DFT results

Within DFT (r2SCAN), K4Na2Pd(HIO6)2·8H2O (P-1) is found to have a r2SCAN gap without the coupling of 2.49 eV.

Within DFT (r2SCAN), Ag2Ta4O11 (R-3c) is found to have a r2SCAN gap without the coupling of 2.89 eV. When Ag2Ta4O11 (R-3c) is measured, the band gap is 3.9 eV (powder).

Within DFT (r2SCAN), RbSb3Se5 (P21/c) is found to have a r2SCAN gap without the coupling of 1.46 eV.

Ag9BS6 (P1) was studied in DFT (r2SCAN), where its r2SCAN gap without the coupling equals 0.66 eV.

KAgZnSe2 (Cmme) was studied in DFT (r2SCAN), where its r2SCAN gap without the coupling equals 1.80 eV.

La2ZnPdO6 (R-3) was studied in DFT (r2SCAN), where its r2SCAN gap without the coupling equals 1.80 eV.

Within DFT (r2SCAN), burpalite (Na2CaZrSi2O7F2) is found to have a r2SCAN gap without the coupling of 5.54 eV.

KBiZn2Cl8 (R-3) was studied in DFT (r2SCAN), where its r2SCAN gap without the coupling equals 3.75 eV.

K3NaSi4 (P21/c) was studied in DFT (r2SCAN), where its r2SCAN gap without the coupling equals 1.50 eV.

Within DFT (r2SCAN), Lu2Ge2O7 (P-1) is found to have a r2SCAN gap without the coupling of 4.30 eV.

C12H16CdN2O8 (C2/m) was studied in DFT (r2SCAN), where its r2SCAN gap without the coupling equals 3.68 eV.